Compound	Space group	System	Functional	Result	experiment
Mn₃Ga	Fm-3m	-	DFT-r2SCAN	ΔE_hull 15 meV atom⁻¹; cohesive energy (E_coh) 3.29 eV atom⁻¹; DOS at the Fermi level 0.58 per eV per atom; bare electronic specific heat coefficient γ 5.44 mJ/(mol K²); ρ 6.67 g/cm^3	Mn3Ga (tetragonal DO22, I4/mmm): Sommerfeld coefficient 19 mJ/(mol K²) (polycrystal, fit below 5 K, low-temperature specific heat); Mn3Ga (tetragonal, I4/mmm): density 7184 kg/m³ (300 K, from X-ray cell)
V₂Co₂Pd	P4/mbm	-	DFT-r2SCAN	ΔE_hull 91 meV atom⁻¹; cohesive energy (E_coh) 4.68 eV atom⁻¹; DOS at the Fermi level 0.67 per eV per atom; bare electronic specific heat coefficient γ 7.85 mJ/(mol K²); ρ 8.83 g/cm^3	-
Ca₃Ni	Cmcm	-	r2SCAN+rVV10	ΔE_hull 54 meV atom⁻¹; cohesive energy (E_coh) 2.88 eV atom⁻¹; DOS at the Fermi level 0.53 per eV per atom; bare electronic specific heat coefficient γ 4.96 mJ/(mol K²); ρ 2.47 g/cm^3	-
V₃NP	I4/mcm	on the lattice of Cr3NP	PBEsol+DMFT	electronic specific heat coefficient 13.405 mJ/(mol K²)	-
Ca₈In	I4/mmm	-	DFT-r2SCAN	ΔE_hull 59 meV atom⁻¹; cohesive energy (E_coh) 2.23 eV atom⁻¹; DOS at the Fermi level 0.69 per eV per atom; bare electronic specific heat coefficient γ 14.58 mJ/(mol K²); ρ 2.10 g/cm^3	-
TaNiP	P63/mmc	on the lattice of HfNiP	PBEsol+DMFT	electronic specific heat coefficient 2.055 mJ/(mol K²)	-
Ti₃Zn	Pm-3m	-	PBEsol+DMFT	electronic specific heat coefficient 12.092 mJ/(mol K²)	-
vanadium dodecaberyllide (VBe₁₂)	I4/mmm	-	DFT-r2SCAN	ΔE_hull 0.0 meV atom⁻¹; cohesive energy (E_coh) 3.98 eV atom⁻¹; DOS at the Fermi level 0.14 per eV per atom; bare electronic specific heat coefficient γ 4.3 mJ/(mol K²); ρ 2.45 g/cm^3	Sommerfeld coefficient 1.38 mJ/(mol K²), density 2.35 g/cm³
YCo₂GeN	Cmcm	-	DFT-r2SCAN	ΔE_hull 121 meV atom⁻¹; cohesive energy (E_coh) 5.15 eV atom⁻¹; DOS at the Fermi level 0.47 per eV per atom; bare electronic specific heat coefficient γ 5.55 mJ/(mol K²); ρ 7.33 g/cm^3	-
Y₄GaCBi	Cmcm	-	DFT-r2SCAN	ΔE_hull 27 meV atom⁻¹; cohesive energy (E_coh) 4.91 eV atom⁻¹; DOS at the Fermi level 0.12 per eV per atom; bare electronic specific heat coefficient γ 1.96 mJ/(mol K²); ρ 5.99 g/cm^3; formation enthalpy with spin-orbit coupling -0.720 eV atom⁻¹	-
Zr2VPd9	P4/mmm	-	DFT-r2SCAN	ΔE_hull 3 meV atom⁻¹; cohesive energy (E_coh) 5.07 eV atom⁻¹; DOS at the Fermi level 0.25 per eV per atom; bare electronic specific heat coefficient γ 7.0 mJ/(mol K²); ρ 10.59 g/cm^3	-
dicopper oxide (Cu₂O)	Pn-3m	-	DFT-r2SCAN	equilibrium volume at 300 K 12.81 Å³ per atom; theoretical density at a temperature of 300 K 6.18 g/cm^3; bulk modulus without zero-point or thermal effects 127 GPa; modulus of hydrostatic compression at a temperature of 0 K 124 GPa; modulus of hydrostatic compression at a temperature of 300 K 125 GPa; Cp at 300 K 61.8 J/(mol K)	volume 12.96 Å³/atom (diffraction), density 6 g/cm³ (cubic, 298 K), bulk modulus 105 GPa, heat capacity 63.6 J/(mol K) (298.15 K, evaluated compilation)